DFT results

We ran HSE06+D3 on Tl<sub>2</sub>MnTe<sub>2</sub> (space group R-3m) and found that its computed VBM–CBM gap is 0.00 eV. We ran DFT-r2SCAN on FrPd2F5 (space group Imma) and found that its V/N is 17.7 A^3/atom. When YbRu<sub>2</sub>Ge<sub>2</sub> (space group I4/mmm) is calculated with DFT-r2SCAN, the optical reflectivity R at 450 nm is 41 %, the optical reflectivity R at 550 nm is 44 %, the optical reflectivity R at 633 nm is 46 % and the optical reflectivity R at 650 nm is 45 %. When Mg3Zn2Ga (space group Cmmm) is calculated with DFT-r2SCAN, the computed VBM–CBM gap is 0.00 eV. We ran DFT-HSE06 on amorphous Si<sub>28.2</sub>Y<sub>5.7</sub>La<sub>1.8</sub>O<sub>57.9</sub>N<sub>6.4</sub> (remark: a learned potential made the glass) and found that its computed band gap (tail states included) is 4.930 eV. We ran DFT-PBEsol on GaNbO<sub>4</sub> (space group C2/m) ((010) biaxial strain, ε = +4.5%) and found that its V/N is 13.1 A^3/atom. As measured, unstrained GaNbO4 (C2) has a volume of 12.59 Å³/atom (diffraction). When Sr<sub>2</sub>IrAl<sub>2</sub> (space group C2/m) (same cell size and shape as Sr<sub>2</sub>IrGa<sub>2</sub>) is calculated with DFT-HSE06, the D(E) averaged from about 0.2 eV below to about 0.2 eV above E<sub>F</sub> is 0.510 states/eV per atom. We ran DFT-r2SCAN on Cd<sub>4</sub>SF<sub>6</sub> (space group P4<sub>2</sub>/nmc) and found that its effective mass of electrons is 0.34 m₀. We ran DFT-r2SCAN on Y10Al3Bi3 (space group P-62m) and found that its ΔE<sub>f</sub> is -0.64 eV/atom. We ran DFT-r2SCAN on BaCr<sub>10</sub>S<sub>16</sub> (space group P-1) and found that its m<sub>h</sub> at 3° to [100] is 3.9 m₀, its hole effective mass at 4 degrees from the direction perpendicular to the ab plane is 4.7 m₀ and its m<sub>h</sub>* (12° from b) is 11 m₀. We ran DFT-r2SCAN on Ta<sub>12</sub>P<sub>7</sub> (space group P-6) and found that its plasma frequency is 1.64 eV, its r.m.s. Fermi speed is 2.20 ×10⁵ m/s, its electrical resistivity times electron MFP is 43.2 ×10⁻¹⁶ Ω m², its ω<sub>p</sub>,min is 1.42 eV, its largest principal value of ω<sub>p</sub> is 2.00 eV and its electrical resistivity times electron mean free path (ρ·λ) for transport along the best axis is 30.5 ×10⁻¹⁶ Ω m². We ran DFT-r2SCAN on Nb<sub>2</sub>VB<sub>6</sub> (space group P6/mmm) and found that its ΔE<sub>f</sub> is -0.75 eV/atom. When Hf<sub>3</sub>CBi<sub>2</sub> (space group Immm) is calculated with r2SCAN+rVV10, the average Bader charge of Hf is 1.30 e, the average Bader charge of C is -2.28 e and the average Bader charge of Bi is -0.81 e. When Cs<sub>2</sub>TlAsF<sub>6</sub> (space group Fm-3m) is calculated with DFT-r2SCAN, the conduction-band density-of-states effective mass is 1.3 m₀, the effective density of states at the conduction band edge at 300 K is 3.7e+19 cm⁻³, the energy distance from the lowest conduction band to the next is 0.00 eV, the effective mass of holes is 0.39 m₀, the density of states effective mass of holes is 0.38 m₀ and the effective density of states at the valence band edge at 300 K is 5.9e+18 cm⁻³. We ran DFT-r2SCAN on the (10-10) surface of Mg2Pd3Cu (space group P-3m1) (ending in half a plane of PdCu over MgPd) and found that its electron work function is 4.29 eV. When ordered MgSe<sub>0.5</sub>S<sub>0.5</sub> (space group P-4m2) is calculated with DFT-r2SCAN, the maximum directional lattice thermal conductivity at 300 K from the Boltzmann transport equation with r2SCAN is 22.08 W m-1 K-1.